Simulation summary

trigonal Ag1 F6 Fe1 Zn1 (P-31c, no. 163) / r2SCAN+U / Pugh's ratio B/G: 3.33 / longitudinal acoustic velocity: 4.06 km/s / transverse sound velocity: 1.88 km/s / average sound speed v<sub>avg</sub>: 2.12 km/s / Θ<sub>D</sub>: 263 K / minimal lattice thermal conductivity (k<sub>min</sub>): 0.76 W/mK
monoclinic Cu2 Ni4 Si7 (C2/m, no. 12) / DFT (r2SCAN) (remark: metallic, and in good metals electrons carry most of the heat) / Pugh's ratio B/G: 2.17 / longitudinal acoustic velocity: 6.94 km/s / transverse sound velocity: 3.71 km/s / average sound speed v<sub>avg</sub>: 4.14 km/s / Θ<sub>D</sub>: 524 K / minimal lattice thermal conductivity (k<sub>min</sub>): 1.4 W/mK
monoclinic NaCoPO<sub>4</sub> (sodium cobalt phosphate) (P2<sub>1</sub>/c, no. 14) / r2SCAN+U / Pugh's ratio B/G: 2.54 / longitudinal acoustic velocity: 5.01 km/s / transverse sound velocity: 2.55 km/s / average sound speed v<sub>avg</sub>: 2.85 km/s / Θ<sub>D</sub>: 354 K / minimal lattice thermal conductivity (k<sub>min</sub>): 0.98 W/mK
rhombohedral S8 Y1 Zr4 (R-3m, no. 166) / DFT (r2SCAN) (remark: metallic, and in good metals electrons carry most of the heat) / Pugh's ratio B/G: 1.48 / longitudinal acoustic velocity: 5.40 km/s / transverse sound velocity: 3.22 km/s / average sound speed v<sub>avg</sub>: 3.56 km/s / Θ<sub>D</sub>: 375 K / minimal lattice thermal conductivity (k<sub>min</sub>): 0.82 W/mK
tetragonal In9 Sc1 Y2 (P4/mmm, no. 123) / DFT (r2SCAN) (remark: metallic, and in good metals electrons carry most of the heat) / Pugh's ratio B/G: 2.27 / longitudinal acoustic velocity: 3.67 km/s / transverse sound velocity: 1.93 km/s / average sound speed v<sub>avg</sub>: 2.16 km/s / Θ<sub>D</sub>: 223 K / minimal lattice thermal conductivity (k<sub>min</sub>): 0.50 W/mK
ScCo2SiC (Cmcm) / DFT (r2SCAN) (remark: metallic, and in good metals electrons carry most of the heat) / Pugh's ratio B/G: 2.11 / longitudinal acoustic velocity: 7.50 km/s / transverse sound velocity: 4.04 km/s / average sound speed v<sub>avg</sub>: 4.51 km/s / Θ<sub>D</sub>: 589 K / minimal lattice thermal conductivity (k<sub>min</sub>): 1.7 W/mK
orthorhombic Ge1 Sn1 Tm1 (Cmcm, no. 63) / DFT (r2SCAN) (remark: metallic, and in good metals electrons carry most of the heat) / Pugh's ratio B/G: 1.60 / longitudinal acoustic velocity: 3.95 km/s / transverse sound velocity: 2.31 km/s / average sound speed v<sub>avg</sub>: 2.56 km/s / Θ<sub>D</sub>: 269 K / minimal lattice thermal conductivity (k<sub>min</sub>): 0.59 W/mK
C11H16ClNO2 (P-1) / r2SCAN+rVV10 / Pugh's ratio B/G: 3.95 / longitudinal acoustic velocity: 3.85 km/s / transverse sound velocity: 1.68 km/s / average sound speed v<sub>avg</sub>: 1.89 km/s / Θ<sub>D</sub>: 272 K / minimal lattice thermal conductivity (k<sub>min</sub>): 0.94 W/mK
wurtzite InN (P63mc) / DFT (r2SCAN) / Pugh's ratio B/G: 2.47 / longitudinal acoustic velocity: 5.61 km/s / transverse sound velocity: 2.88 km/s / average sound speed v<sub>avg</sub>: 3.22 km/s / Θ<sub>D</sub>: 384 K / minimal lattice thermal conductivity (k<sub>min</sub>): 1.0 W/mK [observed: Debye temperature 660 K (298 K)]
monoclinic Hf2 N6 Nb1 Sc3 (C2/m, no. 12) / DFT (r2SCAN) (remark: metallic, and in good metals electrons carry most of the heat) / Pugh's ratio B/G: 1.42 / longitudinal acoustic velocity: 7.70 km/s / transverse sound velocity: 4.64 km/s / average sound speed v<sub>avg</sub>: 5.13 km/s / Θ<sub>D</sub>: 681 K / minimal lattice thermal conductivity (k<sub>min</sub>): 1.9 W/mK
tetragonal Au1 Ga2 Sc5 (I4/mcm, no. 140) / DFT (r2SCAN) (remark: metallic, and in good metals electrons carry most of the heat) / Pugh's ratio B/G: 2.21 / longitudinal acoustic velocity: 4.90 km/s / transverse sound velocity: 2.60 km/s / average sound speed v<sub>avg</sub>: 2.91 km/s / Θ<sub>D</sub>: 314 K / minimal lattice thermal conductivity (k<sub>min</sub>): 0.74 W/mK
MoP4 (C2/c) / DFT (r2SCAN) (remark: metallic, and in good metals electrons carry most of the heat) / Pugh's ratio B/G: 1.36 / longitudinal acoustic velocity: 7.95 km/s / transverse sound velocity: 4.84 km/s / average sound speed v<sub>avg</sub>: 5.35 km/s / Θ<sub>D</sub>: 628 K / minimal lattice thermal conductivity (k<sub>min</sub>): 1.5 W/mK
La3MgN (Cmmm) / r2SCAN+rVV10 (remark: metallic, and in good metals electrons carry most of the heat) / Pugh's ratio B/G: 1.75 / longitudinal acoustic velocity: 4.03 km/s / transverse sound velocity: 2.30 km/s / average sound speed v<sub>avg</sub>: 2.55 km/s / Θ<sub>D</sub>: 252 K / minimal lattice thermal conductivity (k<sub>min</sub>): 0.53 W/mK
triclinic Cr1 F6 Ti1 (P-1, no. 2) / r2SCAN+U / Pugh's ratio B/G: 0.87 / longitudinal acoustic velocity: 4.76 km/s / transverse sound velocity: 3.20 km/s / average sound speed v<sub>avg</sub>: 3.50 km/s / Θ<sub>D</sub>: 449 K / minimal lattice thermal conductivity (k<sub>min</sub>): 1.2 W/mK
orthorhombic Ga5 Pt2 Sr1 (Immm, no. 71) / DFT (r2SCAN) (remark: metallic, and in good metals electrons carry most of the heat) / Pugh's ratio B/G: 2.04 / longitudinal acoustic velocity: 3.93 km/s / transverse sound velocity: 2.14 km/s / average sound speed v<sub>avg</sub>: 2.39 km/s / Θ<sub>D</sub>: 267 K / minimal lattice thermal conductivity (k<sub>min</sub>): 0.64 W/mK
tetragonal Au1 Ga1 Rh2 (P4/mmm, no. 123) / DFT (r2SCAN) (remark: metallic, and in good metals electrons carry most of the heat) / Pugh's ratio B/G: 2.86 / longitudinal acoustic velocity: 4.66 km/s / transverse sound velocity: 2.27 km/s / average sound speed v<sub>avg</sub>: 2.56 km/s / Θ<sub>D</sub>: 311 K / minimal lattice thermal conductivity (k<sub>min</sub>): 0.86 W/mK
triclinic C<sub>20</sub>H<sub>14</sub>CuN<sub>10</sub>O<sub>14</sub>S<sub>4</sub> (P-1, no. 2) / r2SCAN+rVV10 / Pugh's ratio B/G: 2.16 / longitudinal acoustic velocity: 3.45 km/s / transverse sound velocity: 1.85 km/s / average sound speed v<sub>avg</sub>: 2.06 km/s / Θ<sub>D</sub>: 274 K / minimal lattice thermal conductivity (k<sub>min</sub>): 0.79 W/mK
tetragonal BaNi<sub>2</sub>As<sub>2</sub> / DFT (r2SCAN) (remark: metallic, and in good metals electrons carry most of the heat) / Pugh's ratio B/G: 2.45 / longitudinal acoustic velocity: 4.03 km/s / transverse sound velocity: 2.07 km/s / average sound speed v<sub>avg</sub>: 2.32 km/s / Θ<sub>D</sub>: 254 K / minimal lattice thermal conductivity (k<sub>min</sub>): 0.62 W/mK [observed: BaNi2As2 (C2/m): Debye temperature 211 K]
rhombohedral Fe3 Ge2 V2 (R3m, no. 160) / DFT (r2SCAN) / Pugh's ratio B/G: 1.87 / longitudinal acoustic velocity: 6.98 km/s / transverse sound velocity: 3.90 km/s / average sound speed v<sub>avg</sub>: 4.34 km/s / Θ<sub>D</sub>: 560 K / minimal lattice thermal conductivity (k<sub>min</sub>): 1.5 W/mK
rhombohedral C4 Hf8 N1 (R-3m, no. 166) / DFT (r2SCAN) (remark: metallic, and in good metals electrons carry most of the heat) / Pugh's ratio B/G: 1.62 / longitudinal acoustic velocity: 5.09 km/s / transverse sound velocity: 2.96 km/s / average sound speed v<sub>avg</sub>: 3.28 km/s / Θ<sub>D</sub>: 396 K / minimal lattice thermal conductivity (k<sub>min</sub>): 1.0 W/mK
monoclinic Ga2 S1 Te2 (Cc, no. 9) / r2SCAN+rVV10 / Pugh's ratio B/G: 1.49 / longitudinal acoustic velocity: 3.39 km/s / transverse sound velocity: 2.02 km/s / average sound speed v<sub>avg</sub>: 2.24 km/s / Θ<sub>D</sub>: 218 K / minimal lattice thermal conductivity (k<sub>min</sub>): 0.44 W/mK
Y5Mg4Au (P4/mmm) / DFT (r2SCAN) (remark: metallic, and in good metals electrons carry most of the heat) / Pugh's ratio B/G: 1.89 / longitudinal acoustic velocity: 4.32 km/s / transverse sound velocity: 2.41 km/s / average sound speed v<sub>avg</sub>: 2.68 km/s / Θ<sub>D</sub>: 267 K / minimal lattice thermal conductivity (k<sub>min</sub>): 0.57 W/mK
tetragonal Ni4 Pt1 V5 (P4/mmm, no. 123) / DFT (r2SCAN) (remark: metallic, and in good metals electrons carry most of the heat) / Pugh's ratio B/G: 2.14 / longitudinal acoustic velocity: 6.02 km/s / transverse sound velocity: 3.23 km/s / average sound speed v<sub>avg</sub>: 3.60 km/s / Θ<sub>D</sub>: 465 K / minimal lattice thermal conductivity (k<sub>min</sub>): 1.3 W/mK
tetragonal Ag1 Ga2 Pd2 (P4/mbm, no. 127) / DFT (r2SCAN) (remark: metallic, and in good metals electrons carry most of the heat) / Pugh's ratio B/G: 3.21 / longitudinal acoustic velocity: 4.48 km/s / transverse sound velocity: 2.10 km/s / average sound speed v<sub>avg</sub>: 2.37 km/s / Θ<sub>D</sub>: 284 K / minimal lattice thermal conductivity (k<sub>min</sub>): 0.78 W/mK
orthorhombic P<sub>4</sub>S<sub>3</sub> (phosphorus sesquisulfide) (Pnma, no. 62) / r2SCAN+rVV10 / Pugh's ratio B/G: 1.77 / longitudinal acoustic velocity: 2.95 km/s / transverse sound velocity: 1.68 km/s / average sound speed v<sub>avg</sub>: 1.86 km/s / Θ<sub>D</sub>: 191 K / minimal lattice thermal conductivity (k<sub>min</sub>): 0.42 W/mK
rhombohedral Co1 Ni2 Pt1 Sc4 (R-3m, no. 166) / DFT (r2SCAN) (remark: metallic, and in good metals electrons carry most of the heat) / Pugh's ratio B/G: 2.01 / longitudinal acoustic velocity: 5.25 km/s / transverse sound velocity: 2.87 km/s / average sound speed v<sub>avg</sub>: 3.20 km/s / Θ<sub>D</sub>: 376 K / minimal lattice thermal conductivity (k<sub>min</sub>): 0.95 W/mK
orthorhombic C<sub>5</sub>H<sub>9</sub>LuN<sub>2</sub>O<sub>8</sub> (C222<sub>1</sub>, no. 20) / r2SCAN+rVV10 / Pugh's ratio B/G: 3.07 / longitudinal acoustic velocity: 5.12 km/s / transverse sound velocity: 2.44 km/s / average sound speed v<sub>avg</sub>: 2.74 km/s / Θ<sub>D</sub>: 380 K / minimal lattice thermal conductivity (k<sub>min</sub>): 1.2 W/mK
tetragonal Ca1 Cu2 Ge1 S4 (I-42m, no. 121) / DFT (r2SCAN) / Pugh's ratio B/G: 3.87 / longitudinal acoustic velocity: 4.80 km/s / transverse sound velocity: 2.11 km/s / average sound speed v<sub>avg</sub>: 2.38 km/s / Θ<sub>D</sub>: 259 K / minimal lattice thermal conductivity (k<sub>min</sub>): 0.67 W/mK
Sb4Te3 (R-3m) / r2SCAN+rVV10 (remark: metallic, and in good metals electrons carry most of the heat) / Pugh's ratio B/G: 1.53 / longitudinal acoustic velocity: 3.15 km/s / transverse sound velocity: 1.86 km/s / average sound speed v<sub>avg</sub>: 2.06 km/s / Θ<sub>D</sub>: 193 K / minimal lattice thermal conductivity (k<sub>min</sub>): 0.38 W/mK
MnTeO3 (Pnma) / r2SCAN+U / Pugh's ratio B/G: 1.93 / longitudinal acoustic velocity: 4.99 km/s / transverse sound velocity: 2.76 km/s / average sound speed v<sub>avg</sub>: 3.08 km/s / Θ<sub>D</sub>: 389 K / minimal lattice thermal conductivity (k<sub>min</sub>): 1.1 W/mK
monoclinic Cr2 S4 V1 (C2/m, no. 12) / DFT (r2SCAN) / Pugh's ratio B/G: 1.39 / longitudinal acoustic velocity: 6.27 km/s / transverse sound velocity: 3.80 km/s / average sound speed v<sub>avg</sub>: 4.20 km/s / Θ<sub>D</sub>: 488 K / minimal lattice thermal conductivity (k<sub>min</sub>): 1.2 W/mK
monoclinic Cr1 Ga1 Pt1 (Cm, no. 8) / DFT (r2SCAN) (remark: metallic, and in good metals electrons carry most of the heat) / Pugh's ratio B/G: 2.39 / longitudinal acoustic velocity: 4.40 km/s / transverse sound velocity: 2.28 km/s / average sound speed v<sub>avg</sub>: 2.55 km/s / Θ<sub>D</sub>: 311 K / minimal lattice thermal conductivity (k<sub>min</sub>): 0.83 W/mK